Calculated properties

Q: What does DFT (r2SCAN) give for U2Ni21B6 (uranium nickel boride) (Fm-3m)?
A: The interband ε2 (0.5 eV) is 57, the interband ε2 (0.75 eV) is 65, the interband ε2 (1 eV) is 58, the interband ε2 (1.25 eV) is 42, the interband ε2 (1.5 eV) is 30 and the interband ε2 (2 eV) is 23.

Task: estimate the DFT (r2SCAN) result for intermetallic Ti4Au3Al2 (C2/m).
Answer: mean Bader charge (Ti) 1.04 e, mean Bader charge (Au) -1.97 e and mean Bader charge (Al) 0.86 e

Task: estimate the DFT (r2SCAN) result for a (110)-oriented surface of V3Mn20C6 (vanadium manganese carbide) (I4/mmm).
Answer: surface energy 2.09 J/m²

Task: estimate the r2SCAN+rVV10 result for CuPd(110)/pseudobrookite-structured Ta3N5(011).
Answer: spacing 1.14 Å

Task: estimate the DFT (r2SCAN) result for Zn 2p core electrons in CsCeZnS3 (cesium cerium zinc sulfide) (Cmcm) (reference: zinc, in space group 194).
Answer: binding energy from the valence band top 1023.22 eV, binding energy shift 1.42 eV, initial state part of the shift 0.23 eV and screening part of the shift 1.19 eV

Task: estimate the r2SCAN+rVV10 result for Cs3KAu2Sb2 (cesium potassium gold antimonide) (Pm).
Answer: formation energy -0.60 eV per atom

Task: estimate the DFT (r2SCAN) result for intermetallic Ni5Pt2Cu (I4/mmm).
Answer: sizes of spin moments (with spin-orbit coupling, Ni) 0.77 μB, sizes of spin moments (with spin-orbit coupling, Pt) 0.29 μB and net spin moment (with spin-orbit coupling) 4.09 μB per formula unit

Task: estimate the r2SCAN+SOC result for a neutral Ag antisite on the Te site (site 1 of 2) in La5AgTe8 (lanthanum silver telluride) (I-4) (28-atom cell, from the pure elements) (remark: doubtful: it includes the strain energy of another functional's geometry).
Answer: formation energy 2.78 eV

Task: estimate the r2SCAN+rVV10 result for Pr3CBr5 (P-1).
Answer: electron mass (at 6° from a) 0.92 m_e, electron mass (at 14° from b) 3.7 m_e and electron mass (at 9° from the normal to the ab plane) 16 m_e

Task: estimate the DFT (r2SCAN) result for GdNiGe (gadolinium nickel germanide) (Pnma).
Answer: volume 18.0 Å³ per atom

Task: estimate the hybrid DFT (HSE06) result for a Te vacancy in MgHg2CdTe4 (magnesium mercury cadmium telluride) (I-42m).
Answer: transition level above valence band (+2/0) 0.86 eV, transition level below conduction band (+2/0) 0.25 eV, transition level above valence band (0/-2) 1.08 eV and transition level below conduction band (0/-2) 0.04 eV

Task: estimate the r2SCAN+rVV10 with HSE06 band edges result for a Pm-3m HfRu(111)/P63/mmc BaAgP(0001) stack (remark: this method failed a lab check: a barrier's change between two metals on one substrate).
Answer: electron barrier 0.53 eV and hole barrier 0.21 eV

Task: estimate the DFT-PBEsol result for Sr2Ti3O8 (C2/m) (remark: doubtful).
Answer: electron effective mass 2.08 electron masses

Task: estimate the DFT (r2SCAN) result for MoPd5Pt2 (Pbam).
Answer: volume 14.9 Å³ per atom

Q: What does r2SCAN+rVV10 give for an Ia-3d Y3Al5O12(110)/R3m GeTe(11-20) stack?
A: The shortest distance across is 1.82 Å.

Task: estimate the DFT (r2SCAN) result for SrPd4SnAs2 (strontium palladium tin arsenide) (P4/mmm).
Answer: reflectance (450 nm) 39 %, reflectance (550 nm) 50 %, reflectance (633 nm) 59 % and reflectance (650 nm) 58 %

Task: estimate the DFT (r2SCAN) result for intermetallic V2CuZn (Pmma).
Answer: plasma frequency 5.18 eV, rms Fermi velocity 4.87 ×10⁵ m/s, resistivity times mean free path 9.69 ×10⁻¹⁶ Ω m², lowest plasma frequency 4.21 eV, highest plasma frequency 5.84 eV and resistivity times mean free path along best axis 7.40 ×10⁻¹⁶ Ω m²

Task: estimate the hybrid DFT (HSE06) result for the (101) surface of Y2Ti2O5S2 (I4/mmm) (11.1 Å film).
Answer: theoretical band gap 2.13 eV
Measurements on bulk Y2Ti2O5S2 (Ruddlesden-Popper type layered perovskite, tetragonal, I4/mmm) find a band gap of 1.9 eV (powder, UV-vis diffuse reflectance spectroscopy).

Task: estimate the HSEsol result for Ba2MgF6 (barium magnesium fluoride) (I4/mmm).
Answer: theoretical band gap 8.95 eV

Q: What does DFT-PBEsol give for MgVO3 (magnesium vanadium oxide) (Cmcm)?
A: The lowest optical phonon at the zone centre (negative if imaginary) is 89.52 cm⁻¹.

Q: What does r2SCAN+U with the gap of HSE06, with independent particles give for Cu2CoO4 (copper cobalt oxide) (C2/m)?
A: The film's extinction coefficient k at 248 nm is 0.94 and the film's refractive index n at 248 nm is 1.42.

Q: What does hybrid DFT (HSE06) give for Ir2La6SeS3 (C2/m)?
A: The theoretical band gap is 0.00 eV.

Task: estimate the DFT (r2SCAN) result for Y12Ga9Ge11 (Amm2).
Answer: nearest neighbours (Ge–Ge) 2.62 Å, nearest neighbours (Ga–Ge) 2.63 Å, nearest neighbours (Y–Ga) 2.85 Å and nearest neighbours (Y–Ge) 2.92 Å

Task: estimate the hybrid DFT (HSE06) result for AlB3P2As2 (P3m1) (+2% biaxial strain in the (0001) plane, other dimensions held) (remark: doubtful).
Answer: theoretical smallest direct gap 0.774 eV

Q: What does r2SCAN+rVV10 give for a Fm-3m Pt(111)/Pmn21 Cu3AsS4(010) stack (remark: this method failed a lab check: work of separation)?
A: The work of separation is 1.69 J/m².

Task: estimate the DFT (r2SCAN) result for NaLaC2O6 (Pmc21).
Answer: volume 12.0 Å³ per atom

Task: estimate the DFT (r2SCAN) result for La2TiRh3Ge4 (lanthanum titanium rhodium germanide) (P-4m2).
Answer: electrons per atom (filled shells, La 5d) 2.1, band centre from the Fermi level (filled shells, La 5d) -2.55 eV, electrons per atom (filled shells, La 4f) 0.2, band centre from the Fermi level (filled shells, La 4f) -1.61 eV, electrons per atom (filled shells, Ti 3d) 2.8 and band centre from the Fermi level (filled shells, Ti 3d) -1.55 eV

Q: What does DFT (r2SCAN) give for BaMgO2 (barium magnesium oxide) (P4/mmm)?
A: The shear modulus (Hill average) is 50.60 GPa, the Young's modulus (Hill average) is 128.6 GPa, the elastic constant C11 is 152.5 GPa, the elastic constant C12 is 66.61 GPa and the elastic constant C13 is 56.99 GPa.

Q: What does r2SCAN+rVV10 give for a Cmcm La3TaO7(100)/P4/nmm WO3(001) stack?
A: The work of separation is 0.590 J/m², the shortest distance across is 2.68 Å and the interface dipole is -3.47 eV.

Task: estimate the hybrid DFT (HSE06) result for RbCaRu2O8 (P-3m1).
Answer: sizes of the largest moments within atomic spheres (Ru) 0.61 μB and sizes of the largest moments within atomic spheres (O) 0.16 μB

Q: What does DFT (r2SCAN) give for η-phase (Ni2Nb3Si)?
A: The interband ε2 (3 eV) is 19 and the interband ε2 (5 eV) is 11.

Task: estimate the r2SCAN+rVV10 result for Hf-Si-O-N glass (cation ratio Hf:Si = 73:27, N/(N+O) = 0.48) (remark: a learned potential made the glass; this method failed its lab check; its conductivities tend to be low).
Answer: Allen-Feldman thermal conductivity at 300 K 0.736 W/(m K) and thermal diffusivity at 300 K 0.313 mm²/s